DFT results

Formula & Space group & Case & expt. & Method & Remark & Result \\
\hline
NaPd2Sb (sodium palladium antimonide) & Fm-3m, No. 225 & - & - & GGA-PBEsol & - & ρ_calc 8.75 g cm⁻³; D(EF) 0.44 per eV per atom \\
In2GaN3 (indium gallium nitride) & Immm, No. 71 & - & - & MACE-MPA-0 (machine-learned potential) & without LO-TO splitting & maximum zone-center phonon frequency (no LO-TO splitting) 503 cm-1 \\
β-thallium tellurite & - & - & - & r²SCAN & - & total magnetic moment per atom 0.00 Bohr magnetons per atom \\
La-Au-Bi compound La3Au3Bi4 & I-43d, No. 220 & - & - & mBJ & - & calculated TB-mBJ direct–fundamental bandgap difference ΔEg 0.00 eV \\
NaInTe2 (sodium indium telluride) & I4/mcm, No. 140 & - & - & HSE & - & calculated minimum direct band gap 1.55 eV \\
beta′-CuZn & - & under 8 GPa & - & r²SCAN & - & electron-phonon interaction constant lambda 0.253; mean free path of electrons at 300 K 21.79 nm \\
SnSe & P21/m & - & SnSe (Pnma): formation enthalpy -83.27 kJ/mol (298 K, Knudsen effusion mass spectrometry) & vdW-DF-cx & - & heat of formation -0.45 eV per atom \\
rock salt lithium chloride & - & +1.5% (110) biaxial strain & unstrained LiCl (NaCl structure, Fm-3m): band gap 9.5 eV (approximate value) & HSE06@PBE & - & calculated min. direct gap 7.562 eV \\